Simulation summary

WC run on La2YAlO6 [P3m1] finished: hole effective mass (harmonic mean over directions) = 4.002 m0
PBEsol run on gamma-TiCu, under biaxial strain of -3.6% in the (110) plane, other dimensions fixed finished: calculated band-gap energy = 0.0 eV
HSE06 run on hexagonal AlNbN₂ [P6₃/mmc, No. 194] finished: calculated E_g^dir = 1.99 eV
PET-OMAD-S (machine-learned potential) run on antifluorite Na2S [Fm-3m] finished: volume per atom = 23 Å³/atom; vs experiment: volume = 23.39 Å³/atom (diffraction)
r2SCAN, of the electrons alone, at long wavelengths run on monoclinic Ba₂Bi₂O₂S₃ [C2/m, No. 12] finished: refractive index n = 2.609, optical birefringence = 0.822
r2SCAN run on Ba2UO2Cl2F4 [C2/m] finished: volume per atom = 20 Å³/atom
HSE06 run on tetragonal ZnSnTe₅ [I4̄, No. 82] finished: calculated band-gap energy = 1.2 eV
PBE run on trigonal MoZr₂C₂N [P3m1, No. 156] (remark: doubtful: it includes the strain energy of another functional's geometry) finished: ΔE_f = -0.9 eV atom⁻¹
r2SCAN+rVV10 run on orthorhombic Cs₄BaI₆ [Immm, No. 71] finished: volume per atom = 48 Å³/atom
PBEsol run on defect chalcopyrite ZnAl₂Se₄ finished: lowest q = 0 optical phonon frequency ν_opt (minus sign if imaginary) = 79.67 1/cm, average lattice thermal conductivity at 300 K = 7.491 W/m·K, phonon thermal conductivity perpendicular to the c-axis at 300 K = 7.146 W/m·K, lattice thermal conductivity κ_L along c at 300 K = 8.180 W/m·K, mean κ_lat of the monoisotopic crystal at T = 300 K = 7.751 W/m·K
PBEsol with the coupling to phonons run on rhombohedral Zr₂AsP [R3̄m, No. 166] finished: electronic specific heat coefficient γ = 5.85 mJ/(mol K²)
r2SCAN+rVV10 run on cubic K₂LiLuCl₆ [Fm3̄m, No. 225] finished: total magnetic moment per atom = 0.0 Bohr magnetons per atom
HSE06 run on orthorhombic Nd₂CrN₂S [Pmmn, No. 59] (remark: 4f levels left out) finished: calculated E_g^dir = 0.65 eV
the learned potential PET-OMATPES, at its own relaxed structure and not DFT's run on U2Os2C [P4/mmm] finished: volume after relaxation with a machine-learning potential only = 16.97 Å³/atom, formation energy from geometry optimization with a machine learning interatomic potential alone = -0.155 eV atom⁻¹, MLIP hull distance at the MLIP-optimized geometry = 107 meV per atom
r2SCAN run on InVNAs [P3m1] (remark: doubtful) finished: ΔE_f = -0.2 eV atom⁻¹
r2SCAN+rVV10 run on tetragonal Rb₂CuInBr₆ [I4/m, No. 87] finished: D_calc = 4.64 g cm⁻³, cohesive energy per atom = 3.02 eV atom⁻¹
r2SCAN run on HgIn [R-3m], -2.4% biaxial strain in the (0001) plane (remark: doubtful: the k-mesh, or the interpolation on it, may be too coarse) finished: lowest q = 0 optical phonon frequency ν_opt (minus sign if imaginary) = 59.48 1/cm
r2SCAN run on rhombohedral ZnFe₂Cr₃O₈ [R3̄m, No. 166] finished: ΔE_f = -2.0 eV atom⁻¹
GFN1-xTB (tight binding) run on CuAu-ordered Ga2PAs [P-4m2], +0.75% biaxial strain in the (001) plane finished: elastic strain energy = 0.710 meV per atom, avg. in-plane stress (+ = tension) = 0.664 GPa
G0W0@r2SCAN run on tetragonal CsLiCdS₂ [I4̄m2, No. 119] finished: smallest vertical quasi-particle gap at the G₀W₀ level with an r²SCAN reference = 3.89 eV, ΔE_g (direct minus fundamental, G0W0 from r²SCAN) = 0.00 eV
r2SCAN run on rhombohedral Pd₆Pt₉P₂ [R3̄, No. 148], spin-unpolarized finished: D_calc = 15.73 g cm⁻³, cohesive energy per atom = 5.06 eV atom⁻¹, electronic density of states at the Fermi level N(E_F) = 0.567 per eV per atom
WC run on tetragonal CaPd₂As₂ [I4/mmm, No. 139] finished: density of states within about 0.2 eV of the Fermi energy = 0.380 states/eV per atom
PBE+D3+U run on Zn2GeSe2S2 [P-42m], 2 + 2 superlattice finished: hole effective mass (harmonic mean over directions) = 0.400 m0
isotropic Eliashberg theory in PBEsol run on cubic Li₂ScIn [Fm3̄m, No. 225] finished: isotropic Eliashberg T_c = 0.0 K
derived from HSE06 and from r2SCAN's bands fitted to HSE06's (with spin-orbit coupling) run on orthorhombic ZnBe₄S₅ [Cmc2₁, No. 36], temperature: 300, bands: hse06, carriers: holes, doping: 19 finished: bandgap calculated with spin–orbit coupling (SOC) = 4.72 eV
PBEsol run on trigonal Hf₂TiC₃ [P3̄m1, No. 164] finished: volume per atom = 11 Å³/atom
PBEsol run on trigonal Zn₂STe [P3m1, No. 156], +1% biaxial strain parallel to (0001) finished: c33 = 115.8 GPa, c44 = 22.06 GPa, elastic strain energy = 1.200 meV per atom, avg. in-plane stress (+ = tension) = 1.140 GPa, polycrystalline Poisson's ratio ν (Hill average) = 0.300, polycrystalline longitudinal elastic wave velocity v_l = 4.255 km s⁻¹
r2SCAN run on orthorhombic Cs₂LiVS₄ [Fddd, No. 70] finished: calculated E_g^dir = 1.80 eV
PBEsol run on tetragonal BGaAl₂N₄ [I4̄, No. 82] finished: bulk modulus K = 231 GPa
r2SCAN+rVV10 run on orthorhombic LiSCN [Cmcm, No. 63] (remark: without LO-TO splitting) finished: highest optical phonon frequency at Γ = 2097 1/cm
PBEsol run on In2AlSb3 [P3m1], neutral Al interstitial, 24-atom cell, from the pure elements finished: defect formation enthalpy ΔH_f = 1.6 eV
r2SCAN+rVV10 run on orthorhombic SrNiP₂ [Cmcm, No. 63] finished: volume per atom = 24 Å³/atom